[DFT (PBEsol)] VFe2ScN in P4/mmm: computed energy band gap = 0.00 eV
[DFT (r2SCAN)] Hg2CdTe3 in I4/mmm: computed energy band gap = 0.00 eV
[DFT (r2SCAN)] CuAgAu in P21/m: computed energy band gap = 0.00 eV
[DFT (r2SCAN)] ZrTiO4 in C2/m: computed energy band gap = 3.57 eV; vs observed: ZrTiO4 (alloy, Pbcn): band gap = 3.65 eV (diffuse reflectance at room temperature)
[DFT (r2SCAN)] YScMn2Ge2C in Cm: computed energy band gap = 0.00 eV
[hybrid DFT (HSE06)] rhombohedral perovskite LaGaO3: computed energy band gap = 5.47 eV; vs observed: LaGaO3 (Pnma): band gap = 4.4 eV
[PBEsol+D3(BJ)] SbAsN6 in R3, +1.5% uniaxial strain along [11-20], other dimensions held: computed energy band gap = 0.71 eV
[hybrid DFT (HSE06)] Ag3SiP7 in P21/m: computed energy band gap = 0.97 eV
[hybrid DFT (HSE06)] SnGe in P63mc: computed energy band gap = 0.00 eV
[vdW-DF-cx] MoPtSe2Te2 in P-3m1, on the lattice of HfPtSe2Te2: computed energy band gap = 0.00 eV
[GW (G0W0 from r2SCAN)] SnF3 in Fm-3m: computed energy band gap = 5.97 eV
[hybrid DFT (HSE06)] CuZn(SO4)2 in P21/c: computed energy band gap = 3.92 eV
[hybrid DFT (HSE06)] CoIrAl2 in P4/mmm, 1 + 1 superlattice: computed energy band gap = 0.00 eV
[hybrid DFT (HSE06)] LiAgZrSe3 in P21/m: computed energy band gap = 1.55 eV
[r2SCAN+rVV10] C6H3OP in Pnma: computed energy band gap = 3.81 eV
[rSCAN] InAl4AsSb4 in R3m, -0.75% uniaxial strain along [11-20]: computed energy band gap = 0.22 eV
[hybrid DFT (HSE06)] Al3GaP4S12Se4 in P1: computed energy band gap = 3.10 eV
[hybrid DFT (HSE06)] YPSe2S2 in P-1: computed energy band gap = 2.61 eV
[GW (G0W0 from r2SCAN)] Li2MgSe2 in P-3m1, start: r²SCAN: computed energy band gap = 4.67 eV
[hybrid DFT (HSE06)] Y5AgTe4 in I4/m: computed energy band gap = 0.00 eV
[DFT (r2SCAN)] Mo2Ni in I4/mcm, +1.6% biaxial strain in the (001) plane: computed energy band gap = 0.00 eV
[DFT (r2SCAN)] Sc4GeAsTe2 in P2/m: computed energy band gap = 0.00 eV
[HSEsol+SOC] CaSF in C2/m, on the lattice of BaSF: computed energy band gap = 2.67 eV
[hybrid DFT (HSE06)] KPSe2S in Immm: computed energy band gap = 1.90 eV